Calculated properties

compound & symmetry & case & experiment & functional & volume [Å^3/atom] \\
\hline
AgSrN & P42/mmc, #131 & - & - & DFT-PBE & 20.2 \\
Be2As2O7 & Pm, #6 & - & - & r2SCAN+rVV10 & 10.1 \\
alpha-glycine (aminoethanoic acid) & - & - & volume = 7.64 Å³/atom (173 K, diffraction) & r2SCAN+D4 & 7.4 \\
K2PtC2 & P-3m1, #164 & - & - & WC & 23.4 \\
Cd2ZnGe3O9 & P-3, #147 & - & - & DFT-r2SCAN & 10.8 \\
NiAs-type IrSn & P63/mmc & +1.6% biaxial strain in the (0001) plane & unstrained IrSn (P63/mmc): volume = 19.05 Å³/atom (diffraction) & PET-OMat-S (machine-learned potential) & 20.3 \\
hexagonal yttrium sesquioxide & P-3m1, #164 & - & Y2O3 (Ia-3): volume = 14.90 Å³/atom (295 K, diffraction) & DFT-PBEsol & 13.2 \\
NiCo2FeSe8 & P-1, #2 & - & - & r2SCAN+rVV10 & 16.9 \\